First-principles data

Pb(111)/1L α-In2Se3 (octahedral In down) junction | r²SCAN+rVV10 | unrelaxed interfacial cleavage energy: 0.550 J/m^2 | vertical distance between the monolayer and the surface: 3.035 Å | WF of the contact: 3.857 eV
BaNb2O4 (space group Pbcm) | r²SCAN with spin–orbit coupling (remark: The undoped crystal's own electrons and holes change the coefficient by 10 μV/K or more up to 10¹⁸ per cm³ at 900 K, and the second set's often at heavier doping and lower temperature too. Those values hang on the gap, and on giving electrons and holes the same relaxation time. r2SCAN usually makes a gap too narrow) | intrinsic electron or hole concentration at 600 K: 1.3e+16 per cm³ | intrinsic electron or hole concentration at 900 K: 5.3e+17 per cm³
stannite CuZn2InS4 | r²SCAN (remark: without LO-TO splitting) | highest Γ-point phonon frequency: 337 cm^-1
Cd1 S2 Zn1 (001) surface (space group P-4m2), half a plane of Zn termination above S | r²SCAN | surface relaxation Δz of the outer Zn atoms (relative to the slab center, outward positive): -1.06 Å
wurtzite CdTe, (11-20) in-plane biaxial strain of +1% | PBEsol+D3(BJ) (remark: without LO-TO splitting) | highest Γ-point phonon frequency: 161 cm^-1; vs experimental value: unstrained CdTe (F-43m): highest zone-centre phonon = 141 cm⁻¹ (Raman scattering)
H4 Hf5 In2 (space group I4/mmm) | r²SCAN | formation energy per atom: -0.32 eV/atom
Cu2 Mg1 S2 Se2 Si1 (space group Fmm2), P(Si) | HSE | ε(+/0) − Ev: 1.45 eV | Ec − ε(+/0): 0.96 eV | ε(0/-) − Ev: 1.55 eV | Ec − ε(0/-): 0.85 eV
O1 S1 Th1 (space group P4/nmm) | r²SCAN | hole effective mass in the ab plane: 0.80 m₀ | m*h,∥c: 0.98 m₀
Mn2Pd7Au2 (space group Imm2) | r²SCAN with spin–orbit coupling | magneto-crystalline anisotropy energy density K_MCA: 0.83 MJ/m³ | magnetic anisotropy energy (MAE): 0.45 meV per magnetic atom
Au1 Pd1 Sn4 (space group P4/mmm) | r²SCAN | electron occupation of the 5p subshell per tin atom: 2.5 | centre of gravity of the occupied Sn 5p states with respect to the Fermi energy: -3.65 eV
P2 Sc3 Te1 (space group P63/mmc) | r²SCAN | elastic shear modulus: 63 GPa | E: 153 GPa
Ag1 Ca1 Ge2 (space group Pnma) | r²SCAN | small-sphere absorption in water over the 400–700 nm range: 12 μm²/μm³ | small-sphere absorption in water over the 700–1350 nm range: 7.0 μm²/μm³
Zr3Ni3PdAs4 (space group Pm) | r²SCAN | ρλ along the worst axis: 178 ×10⁻¹⁶ Ω m²
rhombohedral Bi2Te3 | HSE06 with spin–orbit coupling | thermoelectric power of the undoped crystal at 300 K: 30 μV/K
RbInS2 (space group C2/c) | r²SCAN+rVV10 | electron effective mass: 0.31 m₀
Cd7 Hg1 Te8 (space group F-43m), Li(Cd), 24g site at (0.0, 0.25, 0.25), under growth conditions most favorable to the defect | r²SCAN+rVV10 with HSE06 band edges | formation energy E_f of the defect with charge +1 for a Fermi level at the top of the valence band: 0.89 eV | formation energy E_f of the defect with charge 0 for a Fermi level at the top of the valence band: 0.83 eV | formation energy E_f of the defect with charge -1 for a Fermi level at the top of the valence band: 0.89 eV
cubic KZnF3(100)/cubic Ba2MgWO6(100) interface | r²SCAN+rVV10 | work per unit area to separate the interface into two free surfaces: 2.17 J/m^2 | closest atomic contact across the interface: 1.90 Å | potential step due to the interface dipole: 1.96 eV
S1 Se1 Sn3 Te1 (space group P3m1) | PET-OMat-S (machine-learned potential) | lowest Γ-point phonon frequency excluding acoustic modes (imaginary reported as negative): 42.95 cm^-1
S2 Sc2 Te1 (space group Immm) | r²SCAN+rVV10 | compression modulus: 57 GPa
Hf1 Ni4 P4 Zr2 (space group Pm) | r²SCAN | principal component of the electric field gradient at the hafnium site: -7.91 ×10²¹ V/m² | EFG asymmetry parameter η at the Hf site: 0.25 | magnitude of the Hf quadrupole coupling constant: 645 MHz | highest Hf NQR frequency: 137 MHz
Zr3In on diamond(001) | r²SCAN | specific interfacial energy: 2.80 J/m^2
Ru5 Sc2 Si2 V1 (space group P4/mbm), 99Ru Mössbauer effect | r²SCAN | mean isomer shift δ with respect to metallic ruthenium: -0.21 mm/s
Ga4 Ir1 Ni1 Sc2 (space group Amm2) | r²SCAN | ε1 at 633 nm: -0.07 | imaginary dielectric function ε2(633 nm): 20
Gd1 Li1 O2 (space group Pnma) | r²SCAN | magnitude of the Gd quadrupole coupling constant: 231 MHz | highest Gd NQR frequency: 125 MHz
Bi6 O12 Se1 (space group R-3), Sn(Bi) | r²SCAN with HSE06 band edges | number of unpaired electrons in the +1 charge state: 0.00 | number of unpaired electrons in the 0 charge state: 1 | number of unpaired electrons in the -1 charge state: 0.00
CaMg4Ge3 (space group P4/mmm) | r²SCAN | cell volume per atom: 21.9 A^3/atom
Ag1 S2 Y1 (space group I41/amd) | optB88-vdW | hole effective mass (harmonic mean over directions): 0.509 m₀
Al1 Br3 Hg3 Te3 (space group R3) | r²SCAN+rVV10 | crystallographic density Dx: 6.34 g cm⁻³ | energy relative to competing phases: -18 meV/atom | atomization energy per atom: 2.41 eV/atom
chalcopyrite MgSiP2 | PBEsol+D3(BJ) | electron effective mass: 0.34 m₀
Ba2 Br1 Sb1 (space group P4/mmm) | AM05 | lowest Γ-point phonon frequency excluding acoustic modes (imaginary reported as negative): 28.60 cm^-1
Au5 Ta1 (space group P-62m) | GGA-PBEsol | lowest Γ-point phonon frequency excluding acoustic modes (imaginary reported as negative): 53.44 cm^-1 | e-ph resistivity at 300 K (I ∥ ab): 13.35 μΩ-cm | phonon-limited electrical resistivity ρc at 300 K: 16.12 μΩ-cm | EPC constant λ: 0.218 | conduction-electron mean free path at 300 K: 12.77 nm
Ti2Pd2InAl (space group P-6m2) | r²SCAN | shortest Pd–Al distance: 2.61 Å | shortest Pd–In distance: 2.61 Å | minimum Ti–Ti interatomic distance: 2.64 Å